Simulation summary

When CsPbI3 (Cmcm) is calculated with r2SCAN+rVV10 (remark: without LO-TO splitting), the highest phonon wavenumber at q = 0 (without LO–TO splitting) is 110 cm^-1.

When Gd2Pd3Pt3 (Im-3m) is calculated with r2SCAN, the formation energy is -0.9 eV atom⁻¹.

We ran PET-MAD-S 1.6 (machine-learned potential) on a neutral Ti-on-Hf antisite defect (Ti_Hf) in HfTiO4 (P-421m) (24-atom cell, from the pure elements) and found that its defect formation energy is 1.4 eV.

We ran PBEsol on NbMo3 (Cmmm) and found that its density of states N(E) averaged over approximately EF ± 0.2 eV is 0.492 states/eV per atom, its mean Fermi speed is 7.068 10⁵ m/s, its isotropic shear modulus μ (Hill approximation) is 110.5 GPa, its modulus of elasticity (Hill average) is 289.8 GPa, its isotropic Poisson ratio (VRH) is 0.311 and its longitudinal wave speed cL in a polycrystal is 6.348 km s⁻¹.

We ran rev-vdW-DF2 on SbSiSeS2 (P-1) and found that its magnetic moment is 0.0 μB per atom.

We ran vdW-DF-cx on BaHgOTe (Cmc21) and found that its magnetic moment is 0.0 μB per atom.

When YTe (P63/mmc) is calculated with r2SCAN, the room-temperature resistivity is 45 uOhm cm.

We ran rev-vdW-DF2 on RbI3 (Fmmm) and found that its calculated bandgap is 0.9 eV.

We ran PBE on CaCN2 (R-3m) (+0.8% biaxial strain in the (0001) plane) and found that its me* is 0.62 m0.

When SiC (Cm) is calculated with non-SCC DFTB (tight binding) (remark: doubtful: it relaxed to a cell whose proportions differ from the given one's by over 8%), the volume is 12 Å^3/atom. In experiments on SiC (R3m), the volume is 10.36 Å³/atom (diffraction).

We ran r2SCAN+rVV10 on CsRbCu2Se2 (P21/m) and found that its volume is 34 Å^3/atom.

We ran r2SCAN on RbAgO2 (Cmcm) and found that its volume is 21 Å^3/atom.

When CrMnAs (R-3m) is calculated with r2SCAN, the volume is 18 Å^3/atom.

We ran optB86b-vdW on cassiterite (SnO2) (+1.5% biaxial strain in the (001) plane) and found that its volume is 13 Å^3/atom. In the lab, unstrained SnO2 (P42/mnm) shows a volume of 11.91 Å³/atom (diffraction).

When CsNbF6 (R-3) is calculated with r2SCAN (remark: doubtful), the me* is 7.12 m0.

When RbNa5O3 (P4/nmm) is calculated with r2SCAN, the magnetic moment is 0.0 μB per atom.

When BaCu2Se2 (I4/mmm) (-1.5% biaxial strain in the (001) plane, other dimensions held) is calculated with r2SCAN, the calculated bandgap is 0.6 eV. When BaCu2Se2 (Pnma) is measured, the optical gap is 1.8 eV (roughly, at room temperature, by optical transmission and diffuse reflectance, on a polycrystal).

When zinc-blende InP (F-43m) (+1.5% biaxial strain in the (001) plane) is calculated with PBEsol, the wavenumber of the lowest-lying optical phonon at the Brillouin zone centre (negative if imaginary) is 287.7 cm^-1, the average lattice thermal conductivity at 300 K is 66.88 W/m-K, the κL (⊥ c, 300 K) is 67.57 W/m-K, the κL along the c axis at 300 K is 65.50 W/m-K and the orientation-averaged phonon thermal conductivity at 300 K for isotopically pure material is 67.57 W/m-K. Measurements on unstrained InP (cubic, F-43m) find a thermal conductivity of 70 W/(m K) and a thermal conductivity of 68 W/(m K) (300 K).

We ran PW91 on VSb2 (I4/mcm) and found that its density of states N(E) averaged over approximately EF ± 0.2 eV is 0.820 states/eV per atom.

When Sr2CuO4 (I4/mmm) is calculated with r2SCAN, the formation energy is -2.0 eV atom⁻¹.

When Rh2O3(II)-type Al2O3 is calculated with PBEsol, the density ρ is 4.04 g/cc. In experiments on Al2O3 (α (corundum), R-3c), the density is 3.96 g/cm³ (ceramic, 99.9% pure).

When RaPdTl (P-62m) is calculated with r2SCAN, the volume is 30 Å^3/atom.

When KAg3O2 (Ibam) is calculated with r2SCAN, the volume is 18 Å^3/atom.

When CrCo (P4/mmm) is calculated with PBE, the formation energy is 0.0 eV atom⁻¹.

When Na2AlF5 (P4/mmm) is calculated with r2SCAN+rVV10, the density ρ is 2.70 g/cc and the cohesive energy (E_coh) is 4.70 eV atom⁻¹.

When CuSCN (P63mc) is calculated with r2SCAN+rVV10, the volume is 17 Å^3/atom. When CuSCN (Pbca) is measured, the volume is 16.53 Å³/atom (diffraction).

When KYO2 (P63/mmc) is calculated with r2SCAN+rVV10, the density ρ is 4.20 g/cc, the formation energy ΔEcp relative to the most competing phases is -151 meV/atom and the cohesive energy (E_coh) is 5.81 eV atom⁻¹.

When Ba3Fe2TeO9 (P63mc) is calculated with r2SCAN+U, the density ρ is 6.40 g/cc and the formation energy ΔEcp relative to the most competing phases is -44 meV/atom.

We ran GW (G₀W₀@PBE) on c-BP (+3% biaxial strain in the (001) plane) and found that its calculated bandgap is 1.3 eV. Experiment gives unstrained BP (adamantine, F-43m) a band gap of 2.0 eV (300 K).

When germanium doped with 10^20.05 gallium atoms/cm³ and 10^20 tin atoms/cm³ at a growth temperature of 700 °C is calculated with r2SCAN (remark: an upper limit), the log10 of the compensating charge density in e/cm³ is 12.

We ran PBE on Ga4Al6Sn (I4/mmm) and found that its density ρ is 4.56 g/cc, its formation energy ΔEcp relative to the most competing phases is 40 meV/atom, its cohesive energy (E_coh) is 3.08 eV atom⁻¹ and its N(EF) is 0.43 per eV per atom.

When Li4SrGe2O7 (Cc) is calculated with r2SCAN, the formation energy is -2.3 eV atom⁻¹.